Calculated properties

## ScHf3Nb2 (P-62m)
PBEsol+DMFT results
electronic heat capacity coefficient γ: 22.068 mJ/(mol K²)

## BaIr2Ni (R3m)
PBEsol+DMFT results
electronic heat capacity coefficient γ: 1.972 mJ/(mol K²)

## Fe2Al3 (I4/mmm)
PBEsol+DMFT results
electronic heat capacity coefficient γ: 17.765 mJ/(mol K²)

## TiPdSi (Pnma)
PBEsol+DMFT results
electronic heat capacity coefficient γ: 1.005 mJ/(mol K²)

## LaNi2In (R-3m)
PBEsol+DMFT results
electronic heat capacity coefficient γ: 9.084 mJ/(mol K²)

## TiInSeS (R3m)
PBEsol+DMFT results
electronic heat capacity coefficient γ: 6.780 mJ/(mol K²)

## Rh2Pd3 (I4/mmm)
PBEsol+DMFT results
electronic heat capacity coefficient γ: 28.300 mJ/(mol K²)

## V3Mn4Si (R-3m), under uniaxial strain of +1% in the [1-100] direction
PBEsol+DMFT results
electronic heat capacity coefficient γ: 28.040 mJ/(mol K²)

## GdPdAl (P-62m), (10-10) surface, 12.4 Å thick film
PBEsol+DMFT results
electronic heat capacity coefficient γ: 5.067 mJ/(mol K²)

## FeTi2Si2 (Immm), sheared by +4.5% between the [001] and [010] axes
PBEsol+DMFT results
electronic heat capacity coefficient γ: 10.705 mJ/(mol K²)

## TaCoNiAl (P3m1), (3+3) SL
PBEsol+DMFT results
electronic heat capacity coefficient γ: 14.684 mJ/(mol K²)

## Ni4Si (I4/m), (110) surface, 3.8 Å thick film
PBEsol+DMFT results
electronic heat capacity coefficient γ: 21.725 mJ/(mol K²)

## HfTi2Te6 (P-31m)
PBEsol+DMFT results
electronic heat capacity coefficient γ: 10.206 mJ/(mol K²)

## BaRh2B2 (I4/mmm), (101) surface, 3.7 Å film
PBEsol+DMFT results
electronic heat capacity coefficient γ: 8.885 mJ/(mol K²)

## Sc3Hf3MnSe2 (P-62m)
PBEsol+DMFT results
electronic heat capacity coefficient γ: 29.124 mJ/(mol K²)

## ZrNi2Si2 (I4/mmm), sheared by +4.5% between the [100] and [001] axes
PBEsol+DMFT results
electronic heat capacity coefficient γ: 6.510 mJ/(mol K²)

## MgTi2B6 (P6/mmm)
PBEsol+DMFT results
electronic heat capacity coefficient γ: 4.518 mJ/(mol K²)

## FeV2S6 (C2/m), under uniaxial strain of +2% in the [010] direction
PBEsol+DMFT results
electronic heat capacity coefficient γ: 10.836 mJ/(mol K²)

## Pd4S (P-421c), under uniaxial strain of +3.6% in the [100] direction
PBEsol+DMFT results
electronic heat capacity coefficient γ: 6.310 mJ/(mol K²)

## V2SnSb (Pmmm), (1+1) SL
PBEsol+DMFT results
electronic heat capacity coefficient γ: 9.260 mJ/(mol K²)

## C54 TiSi2 (Fddd)
PBEsol+DMFT results
electronic heat capacity coefficient γ: 2.907 mJ/(mol K²)
measured: Sommerfeld coefficient 3.36 mJ/(mol K²) (from 1.6 to 22 K, from the heat capacity, on a single crystal)

## Hf2VS2Se4 (Cm), biaxial ε∥ = +2%, (001) plane
PBEsol+DMFT results
electronic heat capacity coefficient γ: 65.817 mJ/(mol K²)

## Pd2AgSn (Fm-3m)
PBEsol+DMFT results
electronic heat capacity coefficient γ: 3.280 mJ/(mol K²)

## MoCo2Pt (I-4m2)
PBEsol+DMFT results
electronic heat capacity coefficient γ: 24.800 mJ/(mol K²)

## NaLi2MoO4 (P-421m)
PBEsol+DMFT results
electronic heat capacity coefficient γ: 20.544 mJ/(mol K²)

## Ta3FeRh2 (P4/mmm)
PBEsol+DMFT results
electronic heat capacity coefficient γ: 19.326 mJ/(mol K²)

## Zr2TiPt4Si4 (Immm), -1.2% uniaxial strain along [010]
PBEsol+DMFT results
electronic heat capacity coefficient γ: 7.40 mJ/(mol K²)

## Hf4Ru3Co (Pmmm)
PBEsol+DMFT results
electronic heat capacity coefficient γ: 16.872 mJ/(mol K²)

## TaNbCo4Al2 (P4/mmm)
PBEsol+DMFT results
electronic heat capacity coefficient γ: 44.888 mJ/(mol K²)

## Sc5Co4Pb (P4/mmm)
PBEsol+DMFT results
electronic heat capacity coefficient γ: 19.55 mJ/(mol K²)

## ZrIr2Co (C2/m)
PBEsol+DMFT results
electronic heat capacity coefficient γ: 11.888 mJ/(mol K²)

## LuNiSiN (P4/nmm)
PBEsol+DMFT results
electronic heat capacity coefficient γ: 4.120 mJ/(mol K²)